Calculated properties

At the r²SCAN+U level, monoclinic iron(II) dihydrogen pyrophosphate (FeH₂P₂O₇) in C2/c shows a phonon contribution to the entropy (T = 50 K) of 11 J/(mol K), a phonon contribution to the entropy (T = 100 K) of 43 J/(mol K), a phonon contribution to the entropy (T = 200 K) of 112 J/(mol K), a phonon contribution to the entropy (T = 298 K) of 170 J/(mol K), a phonon contribution to the entropy (T = 600 K) of 312 J/(mol K) and a phonon contribution to the entropy (T = 1000 K) of 440 J/(mol K). According to r2SCAN, orthorhombic MoRu₃ in Pmm2 has a phonon contribution to the entropy (T = 50 K) of 6.0 J/(mol K), a phonon contribution to the entropy (T = 100 K) of 32.4 J/(mol K), a phonon contribution to the entropy (T = 200 K) of 84.0 J/(mol K), a phonon contribution to the entropy (T = 298 K) of 120.0 J/(mol K), a phonon contribution to the entropy (T = 600 K) of 187.2 J/(mol K) and a phonon contribution to the entropy (T = 1000 K) of 238.0 J/(mol K). According to r2SCAN, hexagonal FeCoP in P6̄2m has an energy above the ground-state hull of 126 meV per atom, a cohesive energy per atom of 4.56 eV/atom, a total density of states (TDOS) at EF of 0.15 per eV per atom, a γ_band of 1.08 mJ/(mol K²) and a calculated density of 7.55 g/cc. At the r2SCAN level, rhombohedral BiScF₆ in R3̄ shows a Cv (T = 50 K) of 56.8 J/(mol K), a Cv (T = 100 K) of 104.8 J/(mol K), a Cv (T = 200 K) of 155.2 J/(mol K), a Cv (T = 298 K) of 175.2 J/(mol K), a Cv (T = 600 K) of 192.8 J/(mol K) and a Cv (T = 1000 K) of 196.8 J/(mol K). According to r2SCAN, hexagonal CaCu₃Zn₂ in P6/mmm has an energy above the ground-state hull of 0.0 meV per atom, a cohesive energy per atom of 2.98 eV/atom, a total density of states (TDOS) at EF of 0.35 per eV per atom, a γ_band of 4.92 mJ/(mol K²) and a calculated density of 6.41 g/cc. According to r²SCAN+rVV10, orthorhombic La₂YTe₄ in Imma has an energy above the ground-state hull of 51 meV per atom, a cohesive energy per atom of 5.02 eV/atom, a total density of states (TDOS) at EF of 0.34 per eV per atom, a γ_band of 5.60 mJ/(mol K²), a calculated density of 5.84 g/cc and a formation energy per atom including spin-orbit coupling of -1.753 eV/atom. At the r2SCAN level, cubic Gd₄MgIr in F4̄3m shows an energy above the ground-state hull of 0.0 meV per atom, a cohesive energy per atom of 4.56 eV/atom, a total density of states (TDOS) at EF of 0.63 per eV per atom, a γ_band of 8.88 mJ/(mol K²), a calculated density of 8.43 g/cc and a formation energy per atom including spin-orbit coupling of -0.405 eV/atom. At the PBEsol level, tetragonal bismuth oxyselenide (Bi₂O₂Se) in I4/mmm shows a direction-averaged CLTE at 300 K of 18.22 ppm/K, a heat-capacity-weighted average of the mode Grüneisen parameters at 300 K of 2.292, a constant-pressure heat capacity at 300 K of 116.50 J/(mol K) and a 298.15 K entropy of 172.15 J/(mol K). Experimentally, it has a linear thermal expansion coefficient of 28.2 10⁻⁶/K (along c, 298 to 398 K, X-ray diffraction) and a standard entropy of 179.9 J/(mol K) (298 K, temperature dependence of measured decomposition pressure). According to r2SCAN, CaTaNbIr2 in I-4m2 has an energy above the ground-state hull of 2 meV per atom, a cohesive energy per atom of 6.72 eV/atom, a total density of states (TDOS) at EF of 0.55 per eV per atom, a γ_band of 6.45 mJ/(mol K²), a calculated density of 11.27 g/cc and a formation energy per atom including spin-orbit coupling of -0.583 eV/atom. According to r2SCAN, amorphous Co66Nb18Ta16 (remark: a learned potential made the glass) has a vibrational entropy (300 K) of 3.99 k_B per atom and a zero-point energy per atom of 32.1 meV per atom. At the r2SCAN level, PdSn shows a reaction volume change ΔV/V0 (elements → compound) of -8.48 %, a heat of formation (ΔH_form) of -110.94 kJ/mol, an energy above competing phases of -14.68 kJ/mol, a Young's modulus (Y) of 109.400 GPa, a bulk elastic modulus of 109.6 GPa and a modulus of rigidity of 41.0 GPa. At the r2SCAN level, face-centered cubic actinium (Ac) shows a phonon contribution to the entropy (T = 50 K) of 20.9 J/(mol K), a phonon contribution to the entropy (T = 100 K) of 36.8 J/(mol K), a phonon contribution to the entropy (T = 200 K) of 53.7 J/(mol K), a phonon contribution to the entropy (T = 298 K) of 63.6 J/(mol K), a phonon contribution to the entropy (T = 600 K) of 81.0 J/(mol K) and a phonon contribution to the entropy (T = 1000 K) of 93.8 J/(mol K). At the PBEsol level, tetragonal LaYSe₂ in P4/mmm shows a direction-averaged CLTE at 300 K of 12.29 ppm/K, a heat-capacity-weighted average of the mode Grüneisen parameters at 300 K of 1.875, a constant-pressure heat capacity at 300 K of 99.80 J/(mol K) and a 298.15 K entropy of 156.96 J/(mol K). According to r2SCAN, orthorhombic Mo₂RhPt₅ in Amm2 has an energy above the ground-state hull of 69 meV per atom, a cohesive energy per atom of 5.89 eV/atom, a total density of states (TDOS) at EF of 0.66 per eV per atom, a γ_band of 12.40 mJ/(mol K²), a calculated density of 17.52 g/cc and a formation energy per atom including spin-orbit coupling of -0.246 eV/atom. At the PET-OMAD-S (machine-learned potential) level, orthorhombic MgNiAl₂ in Cmcm shows a minimum optical phonon frequency ω_min at the Γ point (imaginary modes negative) of 119.8 cm-1, a direction-averaged CLTE at 300 K of 14.18 ppm/K, a heat-capacity-weighted average of the mode Grüneisen parameters at 300 K of 1.497, a constant-pressure heat capacity at 300 K of 91.84 J/(mol K) and a 298.15 K entropy of 103.12 J/(mol K). According to r2SCAN, BaFe2As2 in I4/mmm has a phonon contribution to the entropy (T = 50 K) of 23.0 J/(mol K), a phonon contribution to the entropy (T = 100 K) of 67.0 J/(mol K), a phonon contribution to the entropy (T = 200 K) of 135.5 J/(mol K), a phonon contribution to the entropy (T = 298 K) of 181.5 J/(mol K), a phonon contribution to the entropy (T = 600 K) of 266.5 J/(mol K) and a phonon contribution to the entropy (T = 1000 K) of 329.5 J/(mol K). At the r2SCAN level, Mg4NiAg in P4/mmm shows an energy above the ground-state hull of 41 meV per atom, a cohesive energy per atom of 2.49 eV/atom, a total density of states (TDOS) at EF of 0.40 per eV per atom, a γ_band of 5.64 mJ/(mol K²) and a calculated density of 4.09 g/cc. According to r²SCAN+rVV10, tetragonal Cs₂Hg₂SnBr₄ in I4/mmm has an energy above the ground-state hull of 27 meV per atom, a cohesive energy per atom of 2.57 eV/atom, a total density of states (TDOS) at EF of 0.03 per eV per atom, a γ_band of 0.63 mJ/(mol K²), a calculated density of 5.85 g/cc and a formation energy per atom including spin-orbit coupling of -1.172 eV/atom. According to r2SCAN, tetragonal MgRhSn in P4/nmm has an energy above the ground-state hull of 10 meV per atom, a cohesive energy per atom of 3.98 eV/atom, a total density of states (TDOS) at EF of 0.56 per eV per atom, a γ_band of 3.96 mJ/(mol K²), a calculated density of 6.99 g/cc and a formation energy per atom including spin-orbit coupling of -0.503 eV/atom. At the r2SCAN level, cubic Nb₃Pd in Pm3̄n shows a direction-averaged CLTE at 300 K of 6.646 ppm/K, a heat-capacity-weighted average of the mode Grüneisen parameters at 300 K of 1.664, a constant-pressure heat capacity at 300 K of 99.32 J/(mol K) and a 298.15 K entropy of 143.36 J/(mol K). According to r²SCAN+DMFT at 600 K with a fixed double counting, Ni8Ga7Ge in R3 (double counting: fixed, bands: r2scan, kelvin: 600) has a proportion of states on the magnetic ions at the poorer edge of the DMFT band gap, defined as 0 if the gap is absent or set by a broad band of 0.00 % and an electronic heat capacity coefficient by DMFT of 8 mJ/(mol K²). According to r2SCAN, orthorhombic TaVP in Pnma has an energy above the ground-state hull of 0.0 meV per atom, a cohesive energy per atom of 6.25 eV/atom, a total density of states (TDOS) at EF of 0.57 per eV per atom, a γ_band of 4.05 mJ/(mol K²), a calculated density of 10.55 g/cc and a formation energy per atom including spin-orbit coupling of -0.911 eV/atom. At the r2SCAN level, cubic GdCu₄In in F4̄3m shows an energy above the ground-state hull of 0.0 meV per atom, a cohesive energy per atom of 3.94 eV/atom, a total density of states (TDOS) at EF of 0.02 per eV per atom, a γ_band of 0.36 mJ/(mol K²) and a calculated density of 9.34 g/cc. At the r2SCAN level, monoclinic MgHf₄Se₈ in C2/m shows an energy above the ground-state hull of 6 meV per atom, a cohesive energy per atom of 5.15 eV/atom, a total density of states (TDOS) at EF of 0.33 per eV per atom, a γ_band of 10.1 mJ/(mol K²), a calculated density of 7.24 g/cc and a formation energy per atom including spin-orbit coupling of -1.498 eV/atom. At the PBEsol+DMFT level, MgRhCo2C in P4/mmm (+1.5% biaxial strain in the (001) plane) shows a Sommerfeld coefficient γ of 23.295 mJ/(mol K²). According to r2SCAN, tetragonal SrNiGe₃ in I4mm has an energy above the ground-state hull of 0.0 meV per atom, a cohesive energy per atom of 4.08 eV/atom, a total density of states (TDOS) at EF of 0.34 per eV per atom, a γ_band of 4.00 mJ/(mol K²) and a calculated density of 6.37 g/cc. At the r²SCAN+rVV10 level, amorphous Ge26Se52Te22 (remark: a learned potential made the glass) shows a vibrational entropy (300 K) of 5.10 k_B per atom and a zero-point energy per atom of 26.1 meV per atom. At the r2SCAN level, alpha-strontium germanate (SrGeO3) shows a Cv (T = 50 K) of 20.5 J/(mol K), a Cv (T = 100 K) of 49.5 J/(mol K), a Cv (T = 200 K) of 80.5 J/(mol K), a Cv (T = 298 K) of 96.5 J/(mol K), a Cv (T = 600 K) of 115.0 J/(mol K) and a Cv (T = 1000 K) of 121.0 J/(mol K). According to r2SCAN, CaRu2Al2B in P4/mmm has an energy above the ground-state hull of 38 meV per atom, a cohesive energy per atom of 5.22 eV/atom, a total density of states (TDOS) at EF of 0.36 per eV per atom, a γ_band of 5.04 mJ/(mol K²) and a calculated density of 5.26 g/cc. According to r2SCAN, monoclinic ordered AuGaSe₁.₅S₀.₅ in C2 has a Cv (T = 50 K) of 41.6 J/(mol K), a Cv (T = 100 K) of 67.6 J/(mol K), a Cv (T = 200 K) of 88.0 J/(mol K), a Cv (T = 298 K) of 94.0 J/(mol K), a Cv (T = 600 K) of 98.4 J/(mol K) and a Cv (T = 1000 K) of 99.2 J/(mol K). According to r2SCAN, Ru2Ir in Cmcm has an energy above the ground-state hull of 0.0 meV per atom, a cohesive energy per atom of 6.63 eV/atom, a total density of states (TDOS) at EF of 0.78 per eV per atom, a γ_band of 5.52 mJ/(mol K²), a calculated density of 15.91 g/cc and a formation energy per atom including spin-orbit coupling of -0.063 eV/atom. At the r²SCAN+rVV10, quasi-harmonic to first order, at constant pressure, with the electrons' part, if any level, tetragonal Ta₂Co₂GaSb in I4̄2d shows a r2SCAN-calculated heat capacity Cp at 300 K of 139.2 J/(mol K).